DFT results

Ra2AuHg (Fm-3m) / r2SCAN meta-GGA / formation energy: -0.55 eV per atom
Ti2Cd4O (P-3m1) / r2SCAN meta-GGA / formation energy: -0.78 eV per atom
BGaP2 (P-4m2) / GGA-PBE / formation energy: -0.18 eV per atom
NaSi2BO6 (P4_3) / r2SCAN meta-GGA / formation energy: -2.79 eV per atom
Hf3ZrC4 (Pm-3m) / r2SCAN meta-GGA (remark: doubtful: it includes the strain energy of another functional's geometry) / formation energy: -1.11 eV per atom
Ba2SnGeO6 (Fm-3m) / r2SCAN meta-GGA / formation energy: -2.40 eV per atom
Pt2SiS6 (P-31m) / HSE06+D3 / formation energy: -0.57 eV per atom
CsHgO (I4/mmm) / r²SCAN+rVV10 / formation energy: -0.92 eV per atom
K3Au3SbAs (R3m) / r²SCAN+rVV10 / formation energy: -0.52 eV per atom
Zn2Au2Cr3O12 (C2) / GGA-PBE / formation energy: -1.37 eV per atom
Bi2O2S (R-3) / r²SCAN+D4 / formation energy: -1.07 eV per atom
YAlTeO6 (P312) / HSE06 hybrid DFT / formation energy: -2.45 eV per atom
LiGaAl (P63/mmc) / GGA-PBEsol / formation energy: -0.16 eV per atom
Ti2WB2C2 (P-6m2) / r²SCAN+rVV10 / formation energy: -0.63 eV per atom
neodymium(III) oxide (Pmma) / r2SCAN meta-GGA / formation energy: -3.59 eV per atom; vs experiment: Nd2O3 (P-3m1): formation enthalpy -1808 kJ/mol (powder, 298 K, solution calorimetry)
barium sulphide (P6_3/mmc) / r2SCAN meta-GGA / formation energy: -2.39 eV per atom; vs experiment: BaS (NaCl type, Fm-3m): formation enthalpy -443.5 kJ/mol (298 K)
AgPb2BiSe4 (Cmmm) / r²SCAN+rVV10 / formation energy: -0.47 eV per atom
lutetium aluminum garnet (Lu3Al5O12) / HSE06 hybrid DFT / formation energy: -3.39 eV per atom
CaLa2P2Cl2 (R-3m) / GGA-PBE / formation energy: -1.85 eV per atom
CaPt2Zn3 (P6/mmm) / r2SCAN meta-GGA / formation energy: -0.70 eV per atom
HfS2 (P63mc) / r²SCAN+D4 / formation energy: -1.81 eV per atom
AgHgOBr (P2_1/c) / r²SCAN+rVV10 / formation energy: -0.39 eV per atom
rock-salt tin antimonide / r2SCAN meta-GGA / formation energy: 0.02 eV per atom
KTh2Sb4Te2 (I4/mmm) / r²SCAN+rVV10 / formation energy: -0.99 eV per atom
Tl3SrBr5 (P4_1) / r²SCAN+rVV10 / formation energy: -1.44 eV per atom
Ta4B2O13 (P-1) / GGA-PBE / formation energy: -2.69 eV per atom
sodium zirconium chloride (P2_1/c) / r2SCAN meta-GGA / formation energy: -2.13 eV per atom; vs experiment: Na2ZrCl6 (P-3m1): formation enthalpy -1835 kJ/mol (298 K)
ZrSiC2 (P3m1) / rSCAN (remark: doubtful: it includes the strain energy of another functional's geometry) / formation energy: -0.13 eV per atom
SnGe3Se2S2 (Pm) / rev-vdW-DF2 / formation energy: -0.37 eV per atom
Mg3LuSc2 (P-3m1) / GGA-PBEsol / formation energy: -0.02 eV per atom
Ga2PAs (P3m1) / PET-OMAD-S (machine-learned potential) / formation energy: -0.34 eV per atom
Ca3Fe2O5Cl2 (Cmme) / r²SCAN+U / formation energy: -2.51 eV per atom